Computed values

compound, symmetry, case, functional, result, measured
strontium aluminate, P63, -, HSE06, computed direct band gap 5.83 eV, SrAl2O4 (P21): band gap 6.5 eV
Ag3PbF6, R-3, -, HSE06, computed direct band gap 0.67 eV, -
Zn3In2Te6, C2, -, HSE06, computed direct band gap 1.61 eV; computed band gap with SOC 1.31 eV, -
C9H11NOS, P-1, -, HSE06, computed direct band gap 3.99 eV; computed band gap with SOC 3.94 eV, -
nickel phosphorus triselenide, C2/m, -, HSE06, computed direct band gap 2.42 eV, optical gap 1.2 eV
siderite (iron carbonate), R-3c, -, r2SCAN0, computed direct band gap 5.02 eV, -
Sr2OsH6, Fm-3m, -, HSE06, computed direct band gap 3.73 eV; computed band gap with SOC 3.39 eV; computed E_g^dir (with SOC) 3.51 eV, -
Tl2Ca3Cl8, C2/m, -, HSE06, computed direct band gap 5.65 eV; computed band gap with SOC 5.26 eV; computed E_g^dir (with SOC) 5.27 eV, -
C11H17ClPd, P-1, -, r2SCAN+rVV10, computed direct band gap 3.19 eV, -
CdZn4Se4S, Imm2, -, GW (G0W0 from r2SCAN), computed direct band gap 2.57 eV; spectral weight of the quasiparticle peak at the VBM 0.78; quasiparticle weight at the conduction band minimum 0.80; computed band gap with SOC 2.47 eV; computed E_g^dir (with SOC) 2.47 eV, -
Bi2SnTe4, R-3m, -, HSE06+D3, computed direct band gap 0.62 eV; crystal density 7.78 g/cc; decomposition energy ΔE_d (compound minus competing phases) -1 meV/atom, "density 7.49 g/cm³ (trigonal, calculated from lattice parameters)"
Ag2CuAsSe4, I-4, -, HSE06, computed direct band gap 0.41 eV; computed band gap with SOC 0.35 eV; computed E_g^dir (with SOC) 0.35 eV, -
C6H6CdINO3, P-1, -, HSE06, computed direct band gap 4.31 eV; computed band gap with SOC 4.12 eV; computed E_g^dir (with SOC) 4.16 eV, -
Na3U2PuS6, C2/m, -, HSE06, computed direct band gap 0.46 eV, -
AgCrHfS4, P2/m, -, HSE06, computed direct band gap 1.68 eV; computed band gap with SOC 1.67 eV, -
Yb2MnSe4, Fd-3m, -, HSE06, computed direct band gap 1.20 eV, -
In4(P2S6)3, P21/c, on the r2SCAN+rVV10 structure, HSE06 with spin-orbit coupling, computed direct band gap 2.62 eV, -
RbCu2VS4, Ama2, -, HSE06, computed direct band gap 2.22 eV; computed band gap with SOC 2.14 eV, band gap 1.45 eV (optical measurement)
EuZn2As2, P-3m1, -, HSE06, computed direct band gap 0.85 eV, -
C7H4N2O2Se, P21, -, HSE06, computed direct band gap 2.96 eV; computed band gap with SOC 2.96 eV, -
manganese germanium diarsenide, I-42d, -, PBE+D3, computed direct band gap 0.72 eV, -
AgAuF6, R-3, -, HSE06, computed direct band gap 1.73 eV; computed band gap with SOC 1.39 eV; computed E_g^dir (with SOC) 1.74 eV, -
Rb3Ce2AcTe6, C2/m, -, HSE06, computed direct band gap 2.70 eV, -
BaNiUS3, Cmcm, -, HSE06, computed direct band gap 1.04 eV, -